Calculations on the CaIr₂RhAl₄(101̄0) surface (R3̄m, rhombohedral) (3.6 Å thick film) with PBEsol+DMFT yield an electronic heat capacity coefficient γ of 9.472 mJ/(mol K²).
Calculations on Bi₃In₅S₁₂ (C2/m, monoclinic) with r2SCAN meta-GGA yield an isochoric heat capacity (50 K) of 156 J/(mol K), an isochoric heat capacity (100 K) of 304 J/(mol K), an isochoric heat capacity (200 K) of 428 J/(mol K), an isochoric heat capacity (298 K) of 464 J/(mol K), an isochoric heat capacity (600 K) of 490 J/(mol K) and an isochoric heat capacity (1000 K) of 496 J/(mol K).
With r2SCAN meta-GGA, we obtain for Sr₃In(BO₃)₃ (R3̄, rhombohedral) a vibrational entropy (50 K) of 21 J/(mol K), a vibrational entropy (100 K) of 83 J/(mol K), a vibrational entropy (200 K) of 206 J/(mol K), a vibrational entropy (298 K) of 306 J/(mol K), a vibrational entropy (600 K) of 523 J/(mol K) and a vibrational entropy (1000 K) of 709 J/(mol K).
Calculations on SrCaMgSi₂O₇ (P2₁, monoclinic) with r2SCAN meta-GGA yield an isochoric heat capacity (50 K) of 35 J/(mol K), an isochoric heat capacity (100 K) of 90 J/(mol K), an isochoric heat capacity (200 K) of 163 J/(mol K), an isochoric heat capacity (298 K) of 208 J/(mol K), an isochoric heat capacity (600 K) of 265 J/(mol K) and an isochoric heat capacity (1000 K) of 286 J/(mol K).
Calculations on Mg3InSn2 (C2/c) with r2SCAN meta-GGA yield an energy above hull of 125 meV/atom, a cohesive energy of 2.41 eV/atom, a states at Fermi level of 0.32 per eV per atom, an unenhanced Sommerfeld coefficient of 4.50 mJ/(mol K²), a density of 4.87 g/cm³ and a formation energy with spin-orbit coupling of -0.071 eV/atom.
With r2SCAN meta-GGA, we obtain for YBO₃ (R3̄c, rhombohedral) a vibrational entropy (50 K) of 5.5 J/(mol K), a vibrational entropy (100 K) of 21.5 J/(mol K), a vibrational entropy (200 K) of 55.5 J/(mol K), a vibrational entropy (298 K) of 84.5 J/(mol K), a vibrational entropy (600 K) of 151.0 J/(mol K) and a vibrational entropy (1000 K) of 208.5 J/(mol K).
Calculations on K₂HgZnAs₂ (P6̄m2, hexagonal) with r²SCAN+rVV10 yield an energy above hull of 35 meV/atom, a cohesive energy of 2.22 eV/atom, a states at Fermi level of 0.02 per eV per atom, an unenhanced Sommerfeld coefficient of 0.30 mJ/(mol K²), a density of 4.95 g/cm³ and a formation energy with spin-orbit coupling of -0.503 eV/atom.
Calculations on Mg₆Rh₂Pt (P3̄m1, trigonal) with PBEsol+DMFT yield an electronic heat capacity coefficient γ of 5.823 mJ/(mol K²).
Calculations on AgIn₂Ga₅ (P2₁/m, monoclinic) with r2SCAN meta-GGA yield an energy above hull of 100 meV/atom, a cohesive energy of 2.66 eV/atom, a states at Fermi level of 0.40 per eV per atom, an unenhanced Sommerfeld coefficient of 7.52 mJ/(mol K²) and a density of 6.98 g/cm³.
With PBEsol+DMFT, we obtain for Mg₂NiS₃O (Amm2, orthorhombic) an electronic heat capacity coefficient γ of 3.080 mJ/(mol K²).
With r2SCAN meta-GGA, we obtain for Al₂WO₆ (P4₂/mnm, tetragonal) an isochoric heat capacity (50 K) of 10.8 J/(mol K), an isochoric heat capacity (100 K) of 40.5 J/(mol K), an isochoric heat capacity (200 K) of 108.9 J/(mol K), an isochoric heat capacity (298 K) of 152.1 J/(mol K), an isochoric heat capacity (600 K) of 200.7 J/(mol K) and an isochoric heat capacity (1000 K) of 215.1 J/(mol K).
With r2SCAN meta-GGA, we obtain for Ca₃Ti₂O₇ (Cmc2₁, orthorhombic) a vibrational entropy (50 K) of 10 J/(mol K), a vibrational entropy (100 K) of 48 J/(mol K), a vibrational entropy (200 K) of 145 J/(mol K), a vibrational entropy (298 K) of 230 J/(mol K), a vibrational entropy (600 K) of 414 J/(mol K) and a vibrational entropy (1000 K) of 560 J/(mol K). In the lab, it shows a standard entropy of 234.7 J/(mol K) (298 K).
Calculations on Co4Ag (R-3m) (on the lattice of Co4Cu) with PBEsol+DMFT yield an electronic heat capacity coefficient γ of 45.175 mJ/(mol K²).
Calculations on LaNiO₃ (Imma, orthorhombic) with r²SCAN+U yield an energy above hull of 0.0 meV/atom, a states at Fermi level of 0.13 per eV per atom, an unenhanced Sommerfeld coefficient of 1.45 mJ/(mol K²) and a density of 7.17 g/cm³. Experimentally, LaNiO3 (R-3c) has a Sommerfeld coefficient of 11.7 mJ/(mol K²) (on a single crystal). Experimentally, LaNiO3 (perovskite, R-3c) has a density of 7.212 g/cm³ (from unit-cell volume).
With r2SCAN meta-GGA, we obtain for FePd3Cu2 (P4/mmm) an energy above hull of 9 meV/atom, a cohesive energy of 4.28 eV/atom, a states at Fermi level of 0.41 per eV per atom, an unenhanced Sommerfeld coefficient of 5.82 mJ/(mol K²) and a density of 10.34 g/cm³.
With r2SCAN meta-GGA, we obtain for a-Ni–W–N (52 at.% Ni, 36 at.% W and 12 at.% N) (remark: a learned potential made the glass) a states at Fermi level of 0.72 per eV per atom and a bare Sommerfeld coefficient of 2.0 ×10⁻⁴ k_B/K per atom.
Calculations on MgRu₂O₆ (P321, trigonal) with r2SCAN meta-GGA yield an isochoric heat capacity (50 K) of 9.9 J/(mol K), an isochoric heat capacity (100 K) of 45.0 J/(mol K), an isochoric heat capacity (200 K) of 120.6 J/(mol K), an isochoric heat capacity (298 K) of 162.9 J/(mol K), an isochoric heat capacity (600 K) of 206.1 J/(mol K) and an isochoric heat capacity (1000 K) of 217.8 J/(mol K).
With r2SCAN meta-GGA, we obtain for LaY2MgAu4 (R-3m) an energy above hull of 49 meV/atom, a cohesive energy of 4.27 eV/atom, a states at Fermi level of 0.62 per eV per atom, an unenhanced Sommerfeld coefficient of 11.68 mJ/(mol K²), a density of 10.12 g/cm³ and a formation energy with spin-orbit coupling of -0.848 eV/atom.
With PBEsol+DMFT, we obtain for Mn (P63/mmc) an electronic heat capacity coefficient γ of 4.171 mJ/(mol K²). When Mn (cubic) is measured, the Sommerfeld coefficient is 14 mJ/(mol K²).
With PBEsol+DMFT, we obtain for Pd₄Ni₃Ga (I4/mmm, tetragonal) an electronic heat capacity coefficient γ of 92.24 mJ/(mol K²).
With r2SCAN meta-GGA, we obtain for CaAl₂As₂ (R3̄m, rhombohedral) a lowest optical phonon at the zone centre (negative if imaginary) of 92.89 cm⁻¹, a mean linear thermal expansion coefficient at 300 K of 9.102 10⁻⁶/K, a thermal expansion coefficient across the c axis at 300 K of 8.713 10⁻⁶/K, a thermal expansion coefficient along the c axis at 300 K of 9.882 10⁻⁶/K, a mean Grüneisen parameter at 300 K of 1.082 and a heat capacity at constant pressure at 300 K of 114.65 J/(mol K).
With r2SCAN meta-GGA, we obtain for Li₃BP₂O₈ (P1̄, triclinic) a vibrational entropy (50 K) of 8 J/(mol K), a vibrational entropy (100 K) of 35 J/(mol K), a vibrational entropy (200 K) of 111 J/(mol K), a vibrational entropy (298 K) of 183 J/(mol K), a vibrational entropy (600 K) of 363 J/(mol K) and a vibrational entropy (1000 K) of 522 J/(mol K).
With r2SCAN meta-GGA, we obtain for Co₃SnB (Pm3̄m, cubic) an energy above hull of 136 meV/atom, a cohesive energy of 4.71 eV/atom, a states at Fermi level of 0.39 per eV per atom, an unenhanced Sommerfeld coefficient of 4.60 mJ/(mol K²), a density of 8.87 g/cm³ and a formation energy with spin-orbit coupling of 0.023 eV/atom.
With r2SCAN meta-GGA, we obtain for BaGaN (C2/m, monoclinic) an energy above hull of 53 meV/atom, a cohesive energy of 3.85 eV/atom, a states at Fermi level of 0.24 per eV per atom, an unenhanced Sommerfeld coefficient of 1.71 mJ/(mol K²) and a density of 5.20 g/cm³.